Tables give the first ionization energy of Ga as 6.00 eV.

Tables give the first ionization energy of Ge as 7.90 eV.